ruthenium oxide (Ru2O5) in C2/c, No. 15, (001) face, terminated by O over O and Ru; r2SCAN; WF 6.44 eV
Sr2Cu3Si in Pmm2; r2SCAN; unscreened free-electron (Drude) plasma energy 3.65 eV; minimum unscreened plasma energy over polarizations 2.63 eV; lowest plasmon energy ħω_pl 11.18 eV; plasmonic quality factor −ε1/ε2 at 633 nm 0.53; αs (opaque sample) 42 %
RhPdAu7 in Imm2; MACE-MPA-0 (machine-learned potential); E_f 0.03 eV atom⁻¹
Zr-Pd-Zn compound Zr2PdZn6 in P-3m1, No. 164; r2SCAN; ε2 at 0.5 eV excluding the intraband (Drude) term 103; ε2 at 0.75 eV excluding the intraband (Drude) term 79; ε2 at 1 eV excluding the intraband (Drude) term 47; ε2 at 1.25 eV excluding the intraband (Drude) term 30; ε2 at 1.5 eV excluding the intraband (Drude) term 23; ε2 at 2 eV excluding the intraband (Drude) term 16
zirconium boride (Zr3B4) in Immm, No. 71; HSE06; D(E) averaged from about 0.2 eV below to about 0.2 eV above EF 0.324 states/eV per atom
a-Nd2Zr2O7/4H-SiC; r2SCAN with hybrid band edges (remark: a learned potential made the glass; 4f levels left out); hole tunneling barrier 2.079 eV
Ba-Ir-Cu compound Ba2IrCu in R3m, No. 160; PBEsol; lowest q = 0 optical phonon frequency ν_opt (minus sign if imaginary) 58.31 cm-1
SrSnB2S6 in R-3, No. 148; r2SCAN; volume per atom 22.6 Å³ per atom
Ga (010) deposited on ZrO2 (001) (baddeleyite type); r2SCAN+rVV10; interfacial distance 1.66 angstrom
RbMgBO3 in P2_13, No. 198; G0W0@r2SCAN; Nv*K* (holes, G_0W_0) 5.6; minimum directional hole effective mass (G₀W₀) 5.68 m_e; maximum directional hole effective mass (G₀W₀) 5.68 m_e; assured Fermi surface complexity factor for holes from G0W0 5.6; assured DOS mass md* for holes from G₀W₀ 15.54 m_e
vanadium sulfide (V3S4) in C2/m, No. 12, temperature: 300 K; r2SCAN; frequency below which phonons contribute 50% of κL 85 cm-1; frequency below which phonons contribute 90% of κL 175 cm-1
yttrium scandium indium nitride (Y2ScInN4) in Pmmm, No. 47; PBEsol; E_f -1.37 eV atom⁻¹
Nb3TeCl7 in P-3m1, No. 164; HSE06+SOC (remark: The electrons are so heavy that they may hop rather than move in bands, which the calculation assumes); intrinsic a-axis thermopower at 900 K -390 μV/K
Mg2CdSe3 in Cc; a hybrid's calculation of manganese's light (HSE06 ΔSCF on r2SCAN+U's structure, scaled to measurement); Eem(Mn²⁺) 2.229 eV
Ca-Au-Al compound Ca3Au2Al3 in Pnma, No. 62; r2SCAN; ωp 2.54 eV; Fermi velocity vF (rms) 3.07 ×10⁵ m/s; ρλ 25.8 ×10⁻¹⁶ Ω m²; minimum plasma frequency 2.47 eV; largest principal plasma frequency 2.61 eV; ρλ product along the best axis 23.6 ×10⁻¹⁶ Ω m²
Ag-Cu-Bi compound AgCuBi in I4/mmm, No. 139; PBEsol; E_f 0.10 eV atom⁻¹